First-principles data

crystal; symmetry; system; theory; atomic volume [Å3/atom]; experimental value
TaFe4Zn; F-43m; -; SOGGA11; 13; -
cubic YCo2Sn; No. 225; -; r²SCAN; 17; -
Au4InSn3; P2/c; -; r²SCAN; 23; -
Ba2Si(BF4)2F6; P-1; -; r²SCAN; 13; -
monoclinic Ag2ZnGeS3Te; No. 8; -; r²SCAN+SOC; 23; -
triclinic CoI2·2H2O; No. 2; -; r²SCAN+U+rVV10; 16; -
monoclinic Y2ScIn; No. 11; -; r²SCAN; 28; -
α-Ta2C; P-3m1; -; RPBE; 14; volume 13.77 Å³/atom (293 K, diffraction)
monoclinic NaSnF5; No. 15; -; r²SCAN; 16; -
VWN3; P-6m2; -; r²SCAN; 10; -
tetragonal La2Ni2Ga; No. 127; -; r²SCAN; 21; -
monoclinic Ba3Zn2As4; No. 12; -; r²SCAN+rVV10; 28; volume 28.08 Å³/atom (296 K, diffraction)
Dion–Jacobson RbSr2Nb3O10; -; -; HSE; 15; volume 14.48 Å³/atom (diffraction)
monoclinic AsTe; No. 5; -; r²SCAN+rVV10; 32; -
Ag5Si; Amm2; -; PET-MAD-S 1.6 (machine-learned potential); 17; -
orthorhombic cobalt monoboride; No. 62; -0.8% equibiaxial strain in (001); MACE-MPA-0 (machine-learned potential); 8; unstrained CoB (Pnma): volume 7.86 Å³/atom (diffraction)
MgSnO3; P21/m; -1.6% uniaxial strain along [010]; HSE; 13; -
monoclinic Sr4SbAsI2; No. 10; -; r²SCAN+rVV10; 37; -
monoclinic palladium selenate; No. 15; -; r²SCAN+rVV10; 14; -
monoclinic SnPbYI7; No. 8; -; PET-OMAD-S (machine-learned potential); 40; -
orthorhombic Hf4Al11Si; No. 47; -; r²SCAN; 17; -
monoclinic CuGa2S3Br; No. 8; -; r²SCAN; 22; -
tetragonal YTeF; No. 129; -; r²SCAN; 23; -
tetragonal NaBaNb2O6; No. 123; -; r²SCAN; 13; -
Ge31Si; I-43m; -; r²SCAN; 23; -
tetragonal Ca2Pt4AgSi3; No. 115; -; r²SCAN; 18; -
ZnAl2SiP4; I-42m; -; HSE; 20; -
tetragonal ordered Si0.875Ge0.125; No. 121; -; GFN1-xTB (tight binding); 22; -
monoclinic SrCa3Mg4Si8O24; No. 3; -; r²SCAN; 11; -
orthorhombic LuAcS3; No. 63; -; r²SCAN; 25; -
tetragonal thallium phosphide; No. 87; at a pressure of 1 GPa; r²SCAN; 26; -
orthorhombic CsAgHgSe2; No. 67; -; r²SCAN+rVV10; 30; -